Simulation summary

cubic copper nitride, As$_{\mathrm{Cu}}$, 1 in 24; r²SCAN; lattice constant a 3.813 Å; mean distance from the doped site to its 2 nearest neighbours 2.112 Å; change in volume per atom 1.901 %
Ti$_3$Al (trititanium aluminide) (P6$_3$/mmc), W$_{\mathrm{Al}}$, 1 in 6; r²SCAN; lattice constant a 5.758 Å; lattice constant c 4.639 Å; mean distance from the doped site to its 12 nearest neighbours 2.842 Å; change in volume per atom 0.508 %
CrWB8 (Pmn21), at 12 GPa; r²SCAN; lattice constant a 2.878 Å; lattice constant b 11.13 Å; lattice constant c 4.785 Å; density 6.985 g/cm³; mean distance to the nearest neighbour 1.812 Å; shortest distance from B to its first shell of neighbours 1.699 Å
Ti4C2PSe (P-6m2); r²SCAN; lattice constant a 3.227 Å; lattice constant c 11.53 Å; density 5.196 g/cm³; mean distance to the nearest neighbour 2.270 Å
Hf3TaSe8 (P2/m); r2SCAN+D3(BJ); lattice constant a 6.214 Å; lattice constant b 3.674 Å; lattice constant c 12.76 Å; density 7.686 g/cm³; mean distance to the nearest neighbour 2.632 Å; β of the conventional cell 90.03 °
orthorhombic NiGe (Pnma), -0.5% uniaxial strain along [001]; r²SCAN; lattice constant a 5.330 Å; lattice constant b 3.441 Å; lattice constant c 5.779 Å; density 8.230 g/cm³; mean distance to the nearest neighbour 2.323 Å; shortest distance from Ni to its first shell of neighbours 2.323 Å [measured: NiGe (Pnma): a = 5.4, b = 3.45, c = 5.85 Å (powder, X-ray diffraction, on the paper's own axes)]
Ge$_2$S$_3$H$_2$ (R$\bar{3}$); HSE06+D3; lattice constant a 9.846 Å; lattice constant c 21.77 Å; density 2.655 g/cm³; mean distance to the nearest neighbour 1.819 Å; shortest distance from H to its first shell of neighbours 1.519 Å; longest distance from H to its first shell of neighbours 1.526 Å
Mn3Pd4Zn (I4/mmm), In substituting for Zn, 1 in 4; r²SCAN; lattice constant a 4.100 Å; lattice constant c 14.14 Å; mean distance from the doped site to its 12 nearest neighbours 2.804 Å; change in volume per atom 1.517 %